Simulation summary

| Compound | Space group | Theory | Result | observed |
|---|---|---|---|---|
| Cl$_6$CsTcTl | P$\bar{3}$1c | HSE06 | theoretical E$_g$ (direct) 2.97 eV | - |
| Sc2Se3 | R-3 | r²SCAN | theoretical E$_g$ (direct) 1.50 eV | Sc2Se3 (Fddd): band gap = 2.13 eV |
| Gd(OH)2I | P21/m | HSE06 | theoretical E$_g$ (direct) 3.75 eV; bandgap calculated with spin–orbit coupling (SOC) 3.37 eV | - |
| B$_2$LaLuO$_{10}$Si$_2$ | Pc | HSE06 | theoretical E$_g$ (direct) 7.35 eV; theoretical density 5.24 g cm⁻³; energy above the convex hull of competing phases 34 meV/atom | - |
| BrF$_6$Na | R$\bar{3}$ | HSE06 | theoretical E$_g$ (direct) 5.36 eV; bandgap calculated with spin–orbit coupling (SOC) 5.18 eV; theoretical minimum direct band gap with spin-orbit coupling 5.19 eV | - |
| In$_2$O$_6$SnSr | R3 | HSE06 | theoretical E$_g$ (direct) 3.13 eV; bandgap calculated with spin–orbit coupling (SOC) 3.01 eV; theoretical minimum direct band gap with spin-orbit coupling 3.12 eV | - |
| BaMo$_2$O$_7$ | Cc | r²SCAN | theoretical E$_g$ (direct) 3.08 eV | - |
| Sr2WO5 | C2/c | GW (G0W0@r2SCAN) | theoretical E$_g$ (direct) 4.67 eV; spectral weight of the quasiparticle peak at the VBM 0.74; quasiparticle weight at the conduction band minimum 0.79; bandgap calculated with spin–orbit coupling (SOC) 4.32 eV; theoretical minimum direct band gap with spin-orbit coupling 4.62 eV | Sr2WO5 (Pna21): band gap = 4.0 eV (powder, UV-vis diffuse reflectance) |